Computed values

DFT-PBEsol run on Mg4SiGe (space group P4/mmm) finished: mean linear thermal expansion coefficient at 300 K = 14.73 10⁻⁶/K, mean Grüneisen parameter at 300 K = 1.355, heat capacity at constant pressure at 300 K = 139.38 J/(mol K), entropy at 298.15 K = 166.14 J/(mol K)
PET-OMAD-S (machine-learned potential) run on rock-salt RbBr finished: mean linear thermal expansion coefficient at 300 K = 43.09 10⁻⁶/K, mean Grüneisen parameter at 300 K = 1.655, heat capacity at constant pressure at 300 K = 52.58 J/(mol K), entropy at 298.15 K = 108.78 J/(mol K); vs experiment: linear thermal expansion coefficient = 38.9 10⁻⁶/K (NaCl type), Grüneisen parameter = 1.43 (NaCl structure, 298 K, thermal expansion data), heat capacity = 52.8 J/(mol K) (298.15 K), standard entropy = 110 J/(mol K) (298.15 K, evaluated compilation)
a learned potential, harmonic, at constant volume, on a structure that the potential relaxed and DFT didn't run on NaMgBO3 (space group P213), element: Na finished: harmonic heat capacity at 298 K by a learned potential = 100.2 J/(mol K)
a learned potential, quasi-harmonic to first order, at constant pressure, on a structure that the potential relaxed and DFT didn't run on V13OsSb2 (space group Fm-3) finished: heat capacity at constant pressure at 300 K by a learned potential = 370 J/(mol K)
PET-MAD, by thermodynamic integration run on La3Au3Bi4 (space group I-43d) finished: melting point by a universal potential = 1201 K, heat of fusion by a universal potential = 185 kJ/mol, change of volume on melting by a universal potential = 4.3 %
PET-OMAD-S (machine-learned potential) run on TlBiSe2 (space group R-3m) finished: lowest optical phonon at the zone centre (negative if imaginary) = 44.84 cm⁻¹, mean linear thermal expansion coefficient at 300 K = 20.51 10⁻⁶/K, mean Grüneisen parameter at 300 K = 1.669, heat capacity at constant pressure at 300 K = 101.24 J/(mol K), entropy at 298.15 K = 205.48 J/(mol K)
DFT-PBEsol run on SrZn5 (space group P6/mmm) finished: lowest optical phonon at the zone centre (negative if imaginary) = 94.52 cm⁻¹, mean linear thermal expansion coefficient at 300 K = 21.78 10⁻⁶/K, thermal expansion coefficient across the c axis at 300 K = 25.09 10⁻⁶/K, thermal expansion coefficient along the c axis at 300 K = 15.16 10⁻⁶/K, mean Grüneisen parameter at 300 K = 1.883, heat capacity at constant pressure at 300 K = 151.92 J/(mol K)
a learned potential, harmonic, on a structure that the potential relaxed and DFT didn't run on Na2Au3Si (space group R-3m), element: Si finished: ratio of the lowest phonon gap's upper edge to its lower (1 if there is no gap) by a learned potential = 1.05, zero-point energy by a learned potential = 25.2 meV per atom, vibrational entropy at 298 K by a learned potential = 240.0 J/(mol K), mean frequency of Si's vibrations by a learned potential = 218 cm⁻¹, root-mean-square displacement of Si along one axis at 298 K by a learned potential = 0.101 Å